Calculated properties

## Ac1 Li1 Mo6 S2 Se6 (P-1)
a fit to the RPA's screening (on r2SCAN's bands) results
inverse range of the screening: 1.33 Å⁻¹

## Co1 Ga2 Mn1 Rh4 (P4/mmm)
r²SCAN results
resistivity times mean free path along worst axis: 22.9 ×10⁻¹⁶ Ω m²
spin polarisation of current: 73 %

## lacunar spinel GaV4Se8 (F-43m)
GGA-PBE results
magnetic moment: 0.4 μB/atom
observed: GaV4Se8 (rhombohedral distorted lacunar spinel, R3m): saturation moment per atom 0.06538 μB (1.8 K, SQUID magnetometry)

## A15 Mo3Os (Pm-3n)
r²SCAN results
electron phonon coupling lambda: 1.49
three lowest branches share of lambda: 35 %
superconducting temperature: 17 K
superconducting temperature anisotropic: 17 K
superconducting temperature by McMillan's formula: 16 K
superconducting temperature by Allen and Dynes formula: 18 K
observed: superconducting temperature 12.7 K (A15)

## In1 La1 Se2 (Amm2)
r2SCAN with spin–orbit coupling results
remark: The undoped crystal's own electrons and holes change the coefficient by 10 μV/K or more up to 10¹⁸ per cm³ at 300 K, up to 10¹⁹ at 600 K and up to 10²⁰ at 900 K, and the second set's often at heavier doping and lower temperature too. Those values hang on the gap, and on giving electrons and holes the same relaxation time. r2SCAN usually makes a gap too narrow. HSE06 gives these bands a gap of 0.32 eV
undoped Seebeck coefficient (300 K): 61 μV/K
undoped Seebeck coefficient (600 K): 56 μV/K
undoped Seebeck coefficient (900 K): 59 μV/K

## 2H-TaSe2 (P63/mmc)
r2SCAN+rVV10 results
highest mode slope: 3.1 cm-1/GPa
highest mode Gruneisen parameter: 0.42
least Gruneisen parameter of modes from 50 cm-1: 0.19
bulk modulus: 36 GPa
observed: TaSe2 (phase not stated): bulk modulus 44 GPa

## Ni1 Pd5 Zn6 (Cmmm)
r²SCAN results
formation energy: -0.5 eV/atom

## film of Fm-3m Au(111) on C2/c Bi2Se3O10(110)
r2SCAN+rVV10 results
remark: this method failed a lab check: work of separation
work of separation: 0.382 J/m²

## β-Ga1.75In0.25O3/β-Ga1.75Al0.25O3 heterojunction, pseudomorphic on β-Ga1.75Al0.25O3(010)
a dielectric-dependent hybrid with spin–orbit coupling results
electron barrier from the first layer into the second: 0.481 eV
calculated first layer's gap: 4.88 eV
calculated second layer's gap: 5.31 eV

## Sr4(CN2)N2 (Pnma)
r²SCAN results
elastic constant (C11): 123 GPa
elastic constant (C12): 33.8 GPa
elastic constant (C13): 44.6 GPa
elastic constant (C22): 108 GPa
elastic constant (C23): 31.4 GPa
elastic constant (C33): 49.8 GPa

## Ga1 Mg2 N4 P1 (Pmn21), magnesium-on-gallium antisite defect (MgGa)
DD-RSH-CAM results
remark: further charges may be stable
transition level above valence band (0/-1): 1.16 eV
transition level below conduction band (0/-1): 3.75 eV

## Al1 Pt6 Zn5 (Immm)
r²SCAN results
nearest neighbours (Pt–Al): 2.61 Å
nearest neighbours (Pt–Zn): 2.64 Å

## SnTaNbO6 (Cm), electrons
HSE06 with spin–orbit coupling results
Seebeck coefficient at 600 K (doping 1e+18 per cm³): -649 μV/K
Seebeck coefficient at 600 K (doping 1e+19 per cm³): -451 μV/K
Seebeck coefficient at 600 K (doping 1e+20 per cm³): -258 μV/K
Seebeck coefficient at 600 K (doping 1e+21 per cm³): -100 μV/K

## film of P63/mmc Ti2GaN(0001) on Cmcm ZrGe2(010)
r2SCAN+rVV10 results
work of separation: 4.73 J/m²
shortest distance across: 2.62 Å
contact potential: -0.393 eV

## cubic perovskite barium metastannate, tin-on-barium antisite defect (SnBa), at the allowed chemical potentials that minimize its formation energy
r2SCAN with HSE06 band edges results
remark: further charges may be stable
formation energy with Fermi level in mid gap: 0.74 eV

## Co3 H2 Na1 O12 P3 (C2/c)
r2SCAN+U results
calculated least direct gap: 3.37 eV

## melt-quenched amorphous Hf17.1La8.1Nb6.7Zr1.7O66.4
r2SCAN with HSE06's shift results
remark: a learned potential made the glass
calculated Tauc gap: 4.549 eV
refractive index at 633 nm: 2.059

## Hf3 N2 O3 (010) (Cm), Hf3 N2 O3-terminated, with Hf3 N2 O3 beneath
r²SCAN results
surface energy: 1.3 J/m2

## Nb4VB6 (Cmmm)
r²SCAN results
nearest neighbours (B–B): 1.71 Å
nearest neighbours (Nb–B): 2.34 Å
nearest neighbours (V–B): 2.41 Å

## F5 Sr1 W1 (C2/c)
r2SCAN+U results
electron effective mass: 0.62 m_e

## B1 Ge1 Li1 O4 (I-4), CB electrons
HSE06 with spin–orbit coupling results
highest power factor over relaxation time (300 K): 3.1 ×10¹⁰ W/(m K² s)
highest power factor over relaxation time (600 K): 8.6 ×10¹⁰ W/(m K² s)
highest power factor over relaxation time (900 K): 15 ×10¹⁰ W/(m K² s)

## Hf1 W3 (P4/mmm), lattice parameters set to HfNb3 values
LDA (VWN) results
density of states within about 0.2 eV of the Fermi level: 0.980 states/eV per atom
mean Fermi velocity: 4.933 10⁵ m/s

## Bi1 Ca1 Li3 Pt2 Sn1 (P-4m2)
r²SCAN results
volume: 18 Å³/atom

## Hf1 S1 Se5 Ti2 (P3m1)
HSE06+D3(BJ) results
remark: doubtful
calculated smallest direct gap: 0.641 eV

## Sr2CaNpO6 (P21/c)
r²SCAN results
magnetic moment: 0.1 μB/atom

## C3 Cr4 In3 Sc2 (C2/c)
r²SCAN results
field gradient Vzz (Sc): -1.08 ×10²¹ V/m²
field gradient's asymmetry (Sc): 0.81
quadrupole coupling size (Sc): 5.77 MHz
highest NQR line (Sc): 1.15 MHz

## Ag3 S4 V1 (Pmn21)
r2SCAN with spin–orbit coupling results
remark: The undoped crystal's own electrons and holes change the coefficient by 10 μV/K or more up to 10¹⁸ per cm³ at 600 K and up to 10¹⁹ at 900 K, and the second set's often at heavier doping and lower temperature too. Those values hang on the gap, and on giving electrons and holes the same relaxation time. r2SCAN usually makes a gap too narrow. HSE06 gives these bands a gap of 1.38 eV
undoped conductivity over relaxation time (600 K): 0.0041 ×10¹⁸ per Ω m s
undoped conductivity over relaxation time (900 K): 0.088 ×10¹⁸ per Ω m s

## P1 Ru2 Si1 Y1 (I4mm)
HSE results
calculated band gap: 0.0 eV

## F3 In2 (C2/m)
r²SCAN results
electron Frohlich coupling: 3.32
electron polaron binding: 107 meV
electron polaron mass: 1.3 m_e
hole Frohlich coupling: 4.29
hole polaron binding: 140 meV
mean longitudinal polar phonon: 31 meV

## Ac1 Li1 Si1 (P63/mmc)
r²SCAN results
permittivity at 633 nm (ε1): 5.2
permittivity at 633 nm (ε2): 20

## Ba1 Pt1 Sb2 (Cmcm)
r2SCAN+rVV10 results
interband ε2 (3 eV): 10
interband ε2 (5 eV): 7.2

## C1 Pd1 Ti2 (Cmcm)
r²SCAN results
mean Bader basin volume (Ti): 9.5 Å³
mean Bader basin volume (Pd): 20.4 Å³
mean Bader basin volume (C): 12.9 Å³